Simulation summary

tetragonal BaClH in P4/nmm, #129; DFT-r2SCAN; static permittivity 8.6
La2Zr2O7 in Fd-3m; DFT-r2SCAN; nearest neighbours (Zr–O) 2.11 Å; nearest neighbours (La–O) 2.34 Å
V5Mo2, (100) film, about 9 Å thick ({332} on the underlying cubic axes); HISS; density of states within about 0.2 eV of the Fermi level 0.637 states/eV per atom
monoclinic C2N2S2Sr in C2/c, #15, native S interstitial (S_{i}); r²SCAN with HSE06 band edges; transition level above valence band (+2/+1) 0.36 eV; transition level below conduction band (+2/+1) 4.65 eV; transition level above valence band (+1/0) 0.60 eV; transition level below conduction band (+1/0) 4.40 eV; transition level above valence band (0/-1) 3.24 eV; transition level below conduction band (0/-1) 1.77 eV
tetragonal BK2N2Rb in I4/mmm, #139; DFT-r2SCAN; electron mass (in the ab plane) 0.40 m_e; electron mass (along c) 0.51 m_e
Ba4CuInBi4 in P21; DFT-r2SCAN; net moment 0.00 μB/atom
InAlSe2 in C2/c; r²SCAN+rVV10; elastic constant (C11) 57.4 GPa; elastic constant (C12) 12.5 GPa; elastic constant (C13) 23.7 GPa; elastic constant (C22) 34.5 GPa; elastic constant (C23) 14.3 GPa; elastic constant (C33) 55.5 GPa
monoclinic CuInMg2O16W4 in P2/c, #13; DFT-HSE06; energy of formation -2.13 eV/atom
BaSiF6 in Fm-3m; DFT-r2SCAN; volume 19.6 Å³/atom; vs expt.: BaSiF6 (R-3m): volume = 13.08 Å³/atom (diffraction)
Pd2Pt3Cu4 in C2/m; DFT-r2SCAN; states at the Fermi level 0.71 per eV per atom
Ge/AlAs heterojunction, strained to GaAs (110); HSE06+SOC (remark: this method failed a lab check: barrier for electrons); electron barrier from the first layer into the second -0.001 eV; vs expt.: the interface of Ge with AlAs: conduction band offset = 0.55 eV (AlAs's edge is the higher, 300 K)
monoclinic Ba6S5Se in C2/m, #12; r²SCAN+rVV10; rms displacement at 298 K (Ba, a) 0.101 Å; rms displacement at 298 K (Ba, b) 0.101 Å; rms displacement at 298 K (Ba, c) 0.101 Å; rms displacement at 298 K (Se, a) 0.104 Å; rms displacement at 298 K (Se, b) 0.104 Å; rms displacement at 298 K (Se, c) 0.104 Å
hexagonal N2NbV in P6_3/mmc, #194, double counting: fixed, bands: pbesol, kelvin: 600; PBEsol+DMFT at 600 K with a fixed double counting; magnetic ions' share of the states at the poorer edge of the gap by DMFT, taken as 0 if there is no gap or a wide band sets it 0.00 %
monoclinic GaPtY2 in P2_1/m, #11; DFT-r2SCAN; unscreened plasma energy of free electrons 3.13 eV; least unscreened plasma energy over polarisations 2.57 eV; lowest plasmon 12.97 eV; plasmonic quality −ε1/ε2 at 633 nm 0.35; sunlight absorbed by an opaque piece 42 %; daylight through a 10 nm film 34 %
KRhHF6 in P1; DFT-r2SCAN; energy above hull 29 meV/atom; cohesive energy 3.59 eV/atom; density 3.50 g/cm³
NiSb2Se4 in C2/m; r²SCAN+rVV10; elastic constant (C46) 1.8 GPa